First-principles data

[r²SCAN+rVV10] BiSc3Ba [I4/mmm, No. 139]: maximum magnetic moment on an individual atom = 0.64 μ_B, spontaneous magnetization = 0.06 T, absolute value of the spin polarization at E_F = 12 %, ferromagnetic stabilization energy relative to the lowest competing magnetic order = -31 meV per magnetic atom
[r2SCAN meta-GGA] GaCoTb [Pnma, No. 62] (remark: 4f moments left out): maximum magnetic moment on an individual atom = 1.05 μ_B, spontaneous magnetization = 0.00 T, absolute value of the spin polarization at E_F = 0.00 %, ferromagnetic stabilization energy relative to the lowest competing magnetic order = -30 meV per magnetic atom
[r²SCAN+rVV10] Sn2Cr2S5 [P2/c, No. 13]: maximum magnetic moment on an individual atom = 2.72 μ_B, spontaneous magnetization = 0.00 T, ferromagnetic stabilization energy relative to the lowest competing magnetic order = -1 meV per magnetic atom
[HSE06 hybrid DFT] β-CrPO4 [Cmcm]: maximum magnetic moment on an individual atom = 2.42 μ_B, spontaneous magnetization = 0.00 T, ferromagnetic stabilization energy relative to the lowest competing magnetic order = -9 meV per magnetic atom [measured: ordered moment 2.55 μB (for Cr, 5 K, powder neutron diffraction)]